DFT results

Task: estimate the G₀W₀@r²SCAN result for CsMgCl$_3$ (P6$_3$/mmc) (start: r²SCAN).
Answer: least direct gap by G0W0 from r2SCAN 8.58 eV and excess of the least direct gap over the band gap by G0W0 from r2SCAN 0.00 eV
Experimentally, CsMgCl3 (P63/mmc) has a band gap of 8.5 eV.

Task: estimate the G₀W₀@r²SCAN result for LiCoTiO4 (Imma) (start: r²SCAN).
Answer: least direct gap by G0W0 from r2SCAN 2.59 eV and excess of the least direct gap over the band gap by G0W0 from r2SCAN 0.19 eV

Q: What does G₀W₀@r²SCAN give for RbSbF6 (Fm-3m)?
A: The least direct gap by G0W0 from r2SCAN is 11.45 eV and the excess of the least direct gap over the band gap by G0W0 from r2SCAN is 0.00 eV.

Q: What does G₀W₀@r²SCAN give for RbAu (Pm$\bar{3}$m) (start: r²SCAN)?
A: The least direct gap by G0W0 from r2SCAN is 2.85 eV and the excess of the least direct gap over the band gap by G0W0 from r2SCAN is 1.50 eV.

Q: What does G₀W₀@r²SCAN give for K$_5$Ag$_2$Se$_2$Cl$_3$ (I4/mmm) (start: r²SCAN)?
A: The least direct gap by G0W0 from r2SCAN is 2.28 eV and the excess of the least direct gap over the band gap by G0W0 from r2SCAN is 0.00 eV.

Task: estimate the G₀W₀@r²SCAN result for LiMg$_2$TcN$_4$ (Pmn2$_1$) (start: r²SCAN).
Answer: least direct gap by G0W0 from r2SCAN 3.81 eV and excess of the least direct gap over the band gap by G0W0 from r2SCAN 0.07 eV